Calculated properties

compound, space group, system, theory, remark, result, lab value
BaZnOTe, P63mc, p-type transport, r2SCAN + spin-orbit coupling, -, "S (600 K, doping 1e+18 cm⁻³) 494 μV/K; S (600 K, doping 1e+19 cm⁻³) 300 μV/K; S (600 K, doping 1e+20 cm⁻³) 134 μV/K; S (600 K, doping 1e+21 cm⁻³) 52 μV/K", -
PbMn2SnO6, R3, -, r2SCAN+U, -, density of states effective mass for electrons 1.8 m0; NC (300 K) 5.9e+19 per cm³; energy distance to the next-lowest conduction band with the same spin orientation 0.91 eV; absolute energy difference between the majority- and minority-spin conduction band edges 1.21 eV; mh* 2.6 m0; hole density-of-states effective mass 3.9 m0, -
HfTa2N, P4/nmm, interstitial N, DFT-r2SCAN, -, partial atomic volume of a single added N atom 2.1 Å³; change in total magnetic moment of the cell on adding one N atom 0.00 μ_B, -
Ba2PrSbO6, R-3, -, DFT-r2SCAN, -, αh 7.19; averaged LO-phonon energy ELO 53 meV, -
C2/c CaAl4O7(11-1)/I4/mmm Bi2O2Se(103), -, -, r2SCAN+rVV10 with HSE06 band edges, -, VBM of CaAl4O7 relative to Bi2O2Se -2.29 eV, -
"P4/nmm LaOF(100)/P21/m In6S7(100), fit 2", -, -, r2SCAN+rVV10 with HSE06 band edges, -, VBM of LaOF relative to In6S7 -2.34 eV; CBM of LaOF relative to In6S7 3.35 eV, -
GdTc3O12, R3c, -, DFT-r2SCAN, -, magnetization 0.24 T, -
RhSb3, Im-3, -, DFT-r2SCAN, -, heat of formation -0.44 eV per atom, "formation enthalpy -135.2 kJ/mol (powder, high-temperature direct synthesis calorimetry)"
CdCu5As2S6Se2, P1, close pair, HISS, doubtful: it includes the strain energy of another functional's geometry, pair association energy (negative favors association) -0.178 eV, -
YMn2GeSi, I4mm, -, DFT-r2SCAN, -, total magnetic moment per atom 0.00 Bohr magnetons per atom, -
TlInGa2F8, P-3m1, -, DFT-r2SCAN, -, V/N 22.2 Å3/atom, -
CuTe on CdTe(001), -, -, DFT-r2SCAN, -, areal energy density of the interface 0.72 J/m², -
LaRhPdSbAs, P4/nmm, -, DFT-r2SCAN, -, ε2 at 0.5 eV excluding the intraband (Drude) term 50; ε2 at 0.75 eV excluding the intraband (Drude) term 29; ε2 at 1 eV excluding the intraband (Drude) term 23; ε2 at 1.25 eV excluding the intraband (Drude) term 20; ε2 at 1.5 eV excluding the intraband (Drude) term 13; ε2 at 2 eV excluding the intraband (Drude) term 10, -
beta-MoGe2, I4/mmm, -, r2SCAN + spin-orbit coupling, "The undoped crystal's own electrons and holes change the coefficient by 10 μV/K or more up to 10²⁰ per cm³ at 300 K, up to 10²¹ at 600 K and up to 10²¹ at 900 K, and the second set's often at heavier doping and lower temperature too. Those values, of which some even have their sign reversed, hang on the overlap, and on giving electrons and holes the same relaxation time. HSE06 gives these bands no gap", intrinsic σ/τ at 300 K 96 ×10¹⁸ per Ω m s; intrinsic σ/τ at 600 K 100 ×10¹⁸ per Ω m s; intrinsic σ/τ at 900 K 120 ×10¹⁸ per Ω m s, -
NbW7, P4/mmm, -, DFT-r2SCAN, -, heat of formation -0.04 eV per atom, -
LiMg2Pt5, I4/mmm, -, DFT-r2SCAN, -, zz component of the Li electric-field-gradient tensor in its principal axis system -0.13 ×10²¹ V/m²; EFG asymmetry parameter η at the Li site 0.00; Li quadrupolar coupling constant CQ (absolute value) 0.125 MHz; highest zero-field quadrupole resonance frequency of the Li nuclei 0.063 MHz; zz component of the Mg electric-field-gradient tensor in its principal axis system 1.21 ×10²¹ V/m²; EFG asymmetry parameter η at the Mg site 0.20, -
Cd4ZnS4Se, Imm2, "(010) surface, 4.1 Å film", vdW-DF-C09, -, surface ionization energy 5.76 eV, -
Pd2ZrAl, P4/mmm, -, DFT-r2SCAN, -, ε2 at 3 eV excluding the intraband (Drude) term 7.1; ε2 at 5 eV excluding the intraband (Drude) term 9.4, -
MoBrCl3, P-1, -, r2SCAN+U+rVV10, -, total magnetic moment per atom 0.00 Bohr magnetons per atom, -
NaPdF3, P21/m, -, DFT-r2SCAN, -, Pd 4d electron count per atom (filled states) 8.4; Pd 4d-band center vs. VBM (occupied states) -1.92 eV; F 2p electron count per atom (filled states) 5.6; F 2p-band center vs. VBM (occupied states) -4.75 eV, -
KSnCl2F, P21/m, -, r2SCAN+rVV10 shifted to the HSE06 gap, -, n(0) 1.92; ε∞ 3.70; refractive index n (λ = 589 nm) 1.99; long-wavelength Δn 0.218; birefringence at 589 nm 0.256; Abbe value 18, -
InBSb2, R3m, -, DFT (LDA), without LO-TO splitting, maximum zone-center phonon frequency (no LO-TO splitting) 531 1/cm, -
NbAu2, P6/mmm, at p = 4 GPa, DFT-r2SCAN, -, relative volume variation -1.917 %, -
ZrPN3, C2/c, -, DFT-r2SCAN, -, Bader partial charge averaged over Zr sites 2.48 e; Bader partial charge averaged over P sites 3.58 e; Bader partial charge averaged over N sites -2.02 e, -